At the r2SCAN+rVV10 level, orthorhombic LaLuO₃(001) covered by body-centered cubic K(110) (remark: this method failed a lab check: work of separation) shows a work of separation W_sep of 0.40 J/m^2.
According to evGW0@r2SCAN, CsInCdCl₆ (cesium indium cadmium chloride) (space group P312) has a calculated E_g of 6.74 eV.
According to HSE06+SOC, the junction between In₀.₆₈₇₅Al₀.₃₁₂₅As₀.₇₅P₀.₂₅ and InP (substrate: InP(001)) has a conduction band discontinuity ΔE_c (positive if higher in InP) of -0.071 eV, a valence band discontinuity ΔE_v (positive if higher in In₀.₆₈₇₅Al₀.₃₁₂₅As₀.₇₅P₀.₂₅) of 0.219 eV, a calculated band gap of In₀.₆₈₇₅Al₀.₃₁₂₅As₀.₇₅P₀.₂₅ of 1.236 eV and a calculated band gap of InP of 1.384 eV.
At the HSE06 level, MgV2O5 (space group Cmcm) shows a mean atomic volume of 12.6 Å³ per atom.
At the r2SCAN level, Lu₃TaNb₂O₁₂ (lutetium tantalum niobium oxide) (space group C2/c) shows a magnetic moment per atom of 0.00 μ_B/atom.
At the r2SCAN level, Ca (space group Im-3m) shows a ρ(300 K) for 8 nm × 8 nm wire (r2SCAN, SOC-corrected where applicable) of 26.6 micro-ohm cm, a Drude relaxation time at 300 K (r2SCAN, with any spin-orbit correction) of 22.7 fs, a phonon-limited resistivity at 77 K from the Ziman formula (r2SCAN, including any spin-orbit correction) of 1.94 micro-ohm cm, a r2SCAN plasma energy including any spin-orbit correction of 4.88 eV, a phonon-limited TCR at 300 K (r2SCAN, including any SOC correction) of 0.343 % per K and a resistivity anisotropy ρ_max/ρ_min (r2SCAN, with any spin-orbit correction) of 1.00.
According to r2SCAN, Au2AgGa (space group P21/c) has an electronic density of states N(E_F) with SO coupling of 0.29 per eV per atom.
According to r2SCAN, La3Ni3Ga (space group Cmcm) has an absorption cross section per particle volume (C_abs/V) for a small sphere immersed in water, 400 to 700 nm of 15 μm²/μm³ and an absorption cross section per particle volume (C_abs/V) for a small sphere immersed in water, 700 to 1350 nm of 4.7 μm²/μm³.
According to r2SCAN+rVV10, Zn₂PuBr₈ (zinc plutonium bromide) (space group C2/m) has a magnetic moment per atom of 0.00 μ_B/atom.
According to GW (G₀W₀@r2SCAN), InGa₃N₄ (indium gallium nitride) (space group R3m) ([1-100], [11-20] shear strain component = +1.5%) has a calculated E_g of 1.61 eV. Measurements on InGa3N4 (alloy, P63mc) find a band gap of 2.55 eV (film, 105 nm, 295 K, optical transmission).
According to r2SCAN, HfNbN (hafnium niobium nitride) (space group P4/nmm) has a stiffness coefficient c11 of 354 GPa, a stiffness coefficient c12 of 127 GPa, a stiffness coefficient c13 of 155 GPa, a stiffness coefficient c33 of 410 GPa, a stiffness coefficient c44 of 116 GPa and a stiffness coefficient c66 of 137 GPa.
At the r2SCAN level, Mg2RhSi3 (space group P63/mmc) shows a mean atomic volume of 16.0 Å³ per atom.